Computed values

## TcCl<sub>3</sub> in R-3m
r²SCAN+rVV10 results
mean phonon frequency (Tc): 215 cm-1
mean phonon frequency (Cl): 208 cm-1

## SrPdCd<sub>2</sub> in Cmcm
r2SCAN results
mean phonon frequency (Sr): 102 cm-1
mean phonon frequency (Pd): 101 cm-1
mean phonon frequency (Cd): 89 cm-1

## Y<sub>2</sub>CuP<sub>2</sub>O in C2/m
r2SCAN results
mean phonon frequency (Y): 163 cm-1
mean phonon frequency (Cu): 134 cm-1
mean phonon frequency (P): 267 cm-1
mean phonon frequency (O): 402 cm-1

## double perovskite Ca<sub>2</sub>AlNbO<sub>6</sub>
r2SCAN results
mean phonon frequency (Ca): 207 cm-1
mean phonon frequency (Al): 404 cm-1
mean phonon frequency (Nb): 269 cm-1
mean phonon frequency (O): 442 cm-1

## paracostibite CoSbS
r2SCAN results
mean phonon frequency (Co): 237 cm-1
mean phonon frequency (Sb): 152 cm-1
mean phonon frequency (S): 303 cm-1

## langbeinite-type K<sub>2</sub>Ni<sub>2</sub>(SO<sub>4</sub>)<sub>3</sub>
r²SCAN+U results
mean phonon frequency (K): 109 cm-1
mean phonon frequency (Ni): 208 cm-1
mean phonon frequency (S): 694 cm-1
mean phonon frequency (O): 506 cm-1

## La<sub>2</sub>Ag<sub>2</sub>O<sub>2</sub>TeSe in P4mm
r2SCAN results
mean phonon frequency (Ag): 74 cm-1
mean phonon frequency (La): 127 cm-1
mean phonon frequency (O): 350 cm-1
mean phonon frequency (Te): 101 cm-1
mean phonon frequency (Se): 122 cm-1

## MnPtS<sub>4</sub> in C2/m
r²SCAN+rVV10 results
mean phonon frequency (Mn): 224 cm-1
mean phonon frequency (Pt): 145 cm-1
mean phonon frequency (S): 276 cm-1

## Sr<sub>2</sub>SnSe<sub>3</sub>F<sub>2</sub> in Pnma
r2SCAN results
mean phonon frequency (Sr): 115 cm-1
mean phonon frequency (Sn): 146 cm-1
mean phonon frequency (Se): 132 cm-1
mean phonon frequency (F): 222 cm-1

## B20 CoGe in P213
r2SCAN results
mean phonon frequency: 194 cm-1
Debye temperature of the mean phonon frequency: 373 K
widest phonon gap: 0 cm-1
zero point energy: 36.1 meV/atom
isochoric specific heat at 298 K: 0.350 J/(g K)
experimental value: Debye temperature = 403 K (calorimetric, T^3 term of the low-temperature heat capacity)

## AlPTe<sub>4</sub> in P-42c
r²SCAN+rVV10 results
mean phonon frequency (Al): 282 cm-1
mean phonon frequency (P): 302 cm-1
mean phonon frequency (Te): 90 cm-1

## Cr<sub>2</sub>SnTeO<sub>8</sub> in Cmmm
r²SCAN+U results
mean phonon frequency (Cr): 313 cm-1
mean phonon frequency (Sn): 214 cm-1
mean phonon frequency (Te): 262 cm-1
mean phonon frequency (O): 488 cm-1

## ScIrO4 in P21/c
r2SCAN results
mean phonon frequency: 380 cm-1
Debye temperature of the mean phonon frequency: 729 K
widest phonon gap: 8 cm-1
zero point energy: 70.7 meV/atom
isochoric specific heat at 298 K: 0.370 J/(g K)

## TaMo<sub>2</sub>O<sub>8</sub> in Cm
r²SCAN+U results
mean phonon frequency (Ta): 180 cm-1
mean phonon frequency (Mo): 290 cm-1
mean phonon frequency (O): 435 cm-1

## Ba2Cu2HfS5 in C2/m
r2SCAN results
mean phonon frequency (Ba): 86 cm-1
mean phonon frequency (Cu): 120 cm-1
mean phonon frequency (Hf): 97 cm-1
mean phonon frequency (S): 238 cm-1

## BaMn2O4(O2)2 in Fddd
r2SCAN results
mean phonon frequency (Ba): 86 cm-1
mean phonon frequency (Mn): 315 cm-1
mean phonon frequency (O): 450 cm-1

## Ag2BeSiSe4 in I-4
r2SCAN results
mean phonon frequency (Ag): 73 cm-1
mean phonon frequency (Be): 435 cm-1
mean phonon frequency (Si): 356 cm-1
mean phonon frequency (Se): 154 cm-1

## MoCr<sub>2</sub>Si<sub>6</sub> in C222
r2SCAN results
mean phonon frequency (Mo): 251 cm-1
mean phonon frequency (Cr): 289 cm-1
mean phonon frequency (Si): 335 cm-1

## Dy<sub>2</sub>SnS<sub>5</sub> in Pbam
r2SCAN results
mean phonon frequency (Dy): 102 cm-1
mean phonon frequency (Sn): 139 cm-1
mean phonon frequency (S): 243 cm-1